r²SCAN gives BiO<sub>2</sub> (space group Fm-3m, No. 225) an atomic volume of 13 Å³ per atom. In the lab, BiO2 (P21/m) shows a volume of 23.80 Å³/atom (298 K, diffraction). r²SCAN gives TlBaLaBr₆ (space group P6̄) an ion-clamped dielectric constant of 4.25. PBEsol predicts that TiRhAl2 (space group P3m1) has an atomic volume of 15 Å³ per atom. r²SCAN gives ScCoNi4 (space group F-43m) a net spin moment of 0.5 μ_B/atom. PBE gives Mn<sub>2</sub>CuSi<sub>4</sub> (space group Cmcm, No. 63) a ΔE<sub>f</sub> of -0.1 eV/atom. r²SCAN predicts that Li2CuNbO4 (space group Cmcm) (no spin) has a shear modulus of 22 GPa and an elastic modulus of 59 GPa. PBEsol, for the best-conducting or the mean polarisation predicts that YScSe<sub>2</sub> (space group P-3m1, No. 164) (wavelength: 633, thickness: 10) has a lowest plasmon energy (best-conducting or mean polarization) of 17.75 eV. PBEsol predicts that rock salt TiN (space group Fm-3m, No. 225) (+2.4% uniaxial strain along [111], other dimensions held) has a DOS near E<sub>F</sub> (about ±0.2 eV) of 0.415 states/eV per atom, an average band velocity magnitude at E<sub>F</sub> of 7.115 10⁵ m/s, a polarization-averaged intraband plasma energy of 7.731 eV, an intraband plasma frequency ω<sub>p</sub> (E ∥ ab) of 7.816 eV, a free-carrier plasma energy in the c direction of 7.556 eV and a directionally averaged resistivity–mean free path product of 6.057 10⁻¹⁶ Ω m². Measurements on unstrained TiN (Fm-3m) find a plasma energy of 7 eV.